DFT results

[DFT (r2SCAN)] CaMnSe2 (space group R-3m): phonon entropy at 50 K = 16.4 J/(mol K), phonon entropy at 100 K = 54.8 J/(mol K), phonon entropy at 200 K = 112.4 J/(mol K), phonon entropy at 298 K = 150.0 J/(mol K), phonon entropy at 600 K = 218.0 J/(mol K), phonon entropy at 1000 K = 268.8 J/(mol K)
[r²SCAN+rVV10] amorphous Ge13Sb46Se41 (at.%) (remark: a learned potential made the glass): vibrational entropy at 300 K = 5.34 k_B per atom, energy of zero-point motion = 22.3 meV atom⁻¹
[DFT (r2SCAN)] Pt7SnGe2 (space group I4/mmm): energy above the ground-state hull = 18 meV atom⁻¹, atomization energy per atom = 5.48 eV atom⁻¹, D(EF) = 0.33 per eV per atom, unenhanced Sommerfeld coefficient γ = 7.8 mJ/(mol K²), mass per unit volume = 16.46 g/cm³, E_form (SOC) = -0.359 eV atom⁻¹
[PET-OMAD-S (machine-learned potential)] Ge4TeSe3 (space group R3m): coefficient of linear expansion at 300 K averaged over the three principal axes = 20.59 ×10⁻⁶ K⁻¹, macroscopic Grüneisen parameter at 300 K = 1.245, heat capacity at 300 K under constant pressure = 198.32 J/(mol K), entropy at 298.15 K = 335.04 J/(mol K)
[DFT (r2SCAN)] Ba3Te2O9 (space group P63/mmc): Cv (T = 50 K) = 71 J/(mol K), Cv (T = 100 K) = 141 J/(mol K), Cv (T = 200 K) = 228 J/(mol K), Cv (T = 298 K) = 276 J/(mol K), Cv (T = 600 K) = 326 J/(mol K), Cv (T = 1000 K) = 340 J/(mol K)
[PBEsol+DMFT] Ru3Ga2Al (space group Cmmm), (010) surface plane, 6.3 Å thick film: coefficient of the T-linear term in the electronic heat capacity = 20.244 mJ/(mol K²)
[PBEsol+DMFT] NiSi2P3 (space group Imm2), [100] axis strained uniaxially by +3%: coefficient of the T-linear term in the electronic heat capacity = 5.028 mJ/(mol K²)
[DFT (r2SCAN)] Pd2PtSn4 (space group R-3m): energy above the ground-state hull = 24 meV atom⁻¹, atomization energy per atom = 4.30 eV atom⁻¹, D(EF) = 0.32 per eV per atom, unenhanced Sommerfeld coefficient γ = 5.39 mJ/(mol K²), mass per unit volume = 9.88 g/cm³, E_form (SOC) = -0.438 eV atom⁻¹
[PBEsol, quasi-harmonic to first order, at constant pressure, with the electrons' part, if any] MnNiAl2 (space group P4/mmm): Cp at 300 K (PBEsol) = 90.8 J/(mol K)
[DFT (r2SCAN)] RuIrGa2 (space group P4/mmm): energy above the ground-state hull = 17 meV atom⁻¹, atomization energy per atom = 5.22 eV atom⁻¹, D(EF) = 0.26 per eV per atom, unenhanced Sommerfeld coefficient γ = 2.44 mJ/(mol K²), mass per unit volume = 13.21 g/cm³, E_form (SOC) = -0.428 eV atom⁻¹
[PBEsol+DMFT] AlNi2Cu5 (space group C2/m): coefficient of the T-linear term in the electronic heat capacity = 9.024 mJ/(mol K²)
[DFT (r2SCAN)] LuCuS2 (space group Pnma): Cv (T = 50 K) = 32.4 J/(mol K), Cv (T = 100 K) = 60.4 J/(mol K), Cv (T = 200 K) = 84.8 J/(mol K), Cv (T = 298 K) = 92.4 J/(mol K), Cv (T = 600 K) = 98.0 J/(mol K), Cv (T = 1000 K) = 99.2 J/(mol K)
[DFT (r2SCAN)] Ti2Co (space group I4/mmm): energy above the ground-state hull = 14 meV atom⁻¹, atomization energy per atom = 4.96 eV atom⁻¹, D(EF) = 0.77 per eV per atom, unenhanced Sommerfeld coefficient γ = 5.43 mJ/(mol K²), mass per unit volume = 5.93 g/cm³ [experiment: Ti2Co (Fd-3m): Sommerfeld coefficient 5.85 mJ/(mol K²) (by heat capacity, on a single crystal)]
[PBEsol+DMFT] WMoCo3Al3 (space group Pmm2): coefficient of the T-linear term in the electronic heat capacity = 43.600 mJ/(mol K²)
[PBEsol+DMFT] NbCo2Zn (space group Fm-3m), -1.2% biaxial strain in the (001) plane: coefficient of the T-linear term in the electronic heat capacity = 15.856 mJ/(mol K²)
[DFT (r2SCAN)] Y6P3TeSe2 (space group C2/m): energy above the ground-state hull = 18 meV atom⁻¹, atomization energy per atom = 5.47 eV atom⁻¹, D(EF) = 0.35 per eV per atom, unenhanced Sommerfeld coefficient γ = 9.8 mJ/(mol K²), mass per unit volume = 5.19 g/cm³, E_form (SOC) = -1.952 eV atom⁻¹